DFT results

[PET-OMAD-S (machine-learned potential)] SrZnSbF (space group P4/nmm): lowest optical phonon at the zone centre (negative if imaginary) = 52.98 cm⁻¹
[PBEsol] ordered Sc₀.₅In₀.₅N (space group P4̄m2, no. 115): lowest optical phonon at the zone centre (negative if imaginary) = 159.7 cm⁻¹, mean electronic relative permittivity = 6.874, mean lattice thermal conductivity at 300 K = 54.62 W/(m K), lattice thermal conductivity across the c axis at 300 K = 63.51 W/(m K), lattice thermal conductivity along the c axis at 300 K = 36.84 W/(m K), mean lattice thermal conductivity at 300 K with a single isotope of each element = 54.91 W/(m K)
[PBEsol] ScGaAlN3 (space group I4mm), +3% shear strain between [110] and [001]: lowest optical phonon at the zone centre (negative if imaginary) = 136.5 cm⁻¹, mean lattice thermal conductivity at 300 K = 5.089 W/(m K), lattice thermal conductivity across the c axis at 300 K = 5.952 W/(m K), lattice thermal conductivity along the c axis at 300 K = 3.362 W/(m K), mean lattice thermal conductivity at 300 K with a single isotope of each element = 5.095 W/(m K)
[SevenNet-l3i5 (machine-learned potential)] titanium aluminide (space group P3̄m1, no. 164): lowest optical phonon at the zone centre (negative if imaginary) = 78.69 cm⁻¹
[CHGNet 0.3.0 (machine-learned potential)] LaCo₂B₂ (space group I4/mmm, no. 139), +1% uniaxial strain along [001]: lowest optical phonon at the zone centre (negative if imaginary) = 77.81 cm⁻¹
[PBEsol] α-lithium aluminate (space group R3̄m, no. 166), at 4.5 GPa: lowest optical phonon at the zone centre (negative if imaginary) = 279.1 cm⁻¹, mean lattice thermal conductivity at 300 K = 29.32 W/(m K), lattice thermal conductivity across the c axis at 300 K = 37.99 W/(m K), lattice thermal conductivity along the c axis at 300 K = 11.98 W/(m K), mean lattice thermal conductivity at 300 K with a single isotope of each element = 30.82 W/(m K); vs experimental value: LiAlO2 (P41212) at ambient pressure: thermal conductivity 13.5 W/(m K) (300 K, experimental value quoted from Ortiz et al.)
[PET-OMat-S (machine-learned potential)] RuTe2 (space group Pa-3): lowest optical phonon at the zone centre (negative if imaginary) = 92.33 cm⁻¹
[PET-OMat-S (machine-learned potential)] TiW (space group Cmmm, no. 65), +1% biaxial strain in the (001) plane: lowest optical phonon at the zone centre (negative if imaginary) = 144.7 cm⁻¹
[r2SCAN] IrRhAg₂ (space group P3m1, no. 156): lowest optical phonon at the zone centre (negative if imaginary) = 53.30 cm⁻¹
[EAM (force field)] hcp Re (space group P63/mmc), +2.4% biaxial strain in the (0001) plane, other dimensions held: lowest optical phonon at the zone centre (negative if imaginary) = 131.2 cm⁻¹
[MACE-MPA-0 (machine-learned potential)] PbSrHf₂O₆ (space group Amm2, no. 38): lowest optical phonon at the zone centre (negative if imaginary) = -29.10 cm⁻¹
[GFN1-xTB (tight binding)] ordered Ga₀.₂₅Al₀.₇₅As (space group Amm2, no. 38): lowest optical phonon at the zone centre (negative if imaginary) = 40.39 cm⁻¹